HSE06 hybrid DFT run on diamond cubic Si, Au_Si-Cr_i finished: total magnetisation (charge state +1) = 2 Bohr magnetons, total magnetisation (charge state 0) = 3 Bohr magnetons, total magnetisation (charge state -1) = 4 Bohr magnetons
r2SCAN meta-GGA run on Ba2Ag12Sb7 in No. 147 finished: computed Eg^SOC = 0.00 eV
r2SCAN meta-GGA run on L12 Ni3Al finished: bulk elastic modulus = 203 GPa [experimental value: bulk modulus 173.9 GPa (single crystal)]
PET-OMat-S (machine-learned potential) run on La3Y3InGa2Ge3 in No. 5, +3% (001) biaxial strain finished: strain energy per atom = 17.77 meV/atom, average in-plane normal stress (+ tensile, − compressive) = 3.426 GPa
r2SCAN meta-GGA run on Fe5NiAl6 in Cmmm finished: slope of ln(magnetic moment) vs. ln(volume) = 1.18, hydrostatic bulk modulus = 138 GPa
DFT (PBEsol) run on Mg6Zr2NbPb3 in No. 12 finished: lowest zone-center optical phonon frequency (negative if imaginary) = 68.16 cm-1
r2SCAN meta-GGA run on CdZnS2 in No. 115, temperature: 300 K finished: κL along a in a single 100 nm grain = 6.8 W/mK, b-axis lattice thermal conductivity of a single 100 nm grain = 6.8 W/mK, c-axis lattice thermal conductivity of a single 100 nm grain = 4.9 W/mK
HSE06 hybrid DFT run on GePb5C2 in Pmm2 finished: lowest zone-center optical phonon frequency (negative if imaginary) = 12.74 cm-1
r²SCAN+rVV10 run on ZrCl2 in No. 194 finished: magnetic moment per atom = 0.0 μB/atom
HSE06 hybrid DFT run on Mg5(BO3)3F in No. 62, N_O defect, crystallographic site 8d, x/a = 0.05, y/b = 0.55, z/c = 0.74 finished: trap level Et − Ev (1−/0) = 2.87 eV, trap depth Ec − Et (1−/0) = 4.40 eV
r2SCAN meta-GGA run on Mg4NiBi in No. 71 finished: DOS at EF = 0.41 per eV per atom
HSE06 hybrid DFT run on MnTiSe3 in No. 11 finished: computed energy gap = 0.9 eV
r2SCAN meta-GGA run on Ni2Pd2Cu in No. 65 finished: μ0M = 0.36 T, P(EF) = -72 %
r²SCAN+U run on GdNi2O4 in C2/c finished: ΔE to next VB (same spin) = 0.46 eV
r2SCAN meta-GGA run on Mg15In4Al in No. 123 finished: wavelength of the dip in R(λ) = 550 nm, reflectivity at the bottom of the spectral dip = 81 %
r2SCAN meta-GGA run on Pt3Zn2 in No. 123 finished: reflectivity at 450 nm = 55 %, reflectivity at 550 nm = 60 %, reflectivity at 633 nm = 61 %, reflectivity at 650 nm = 62 %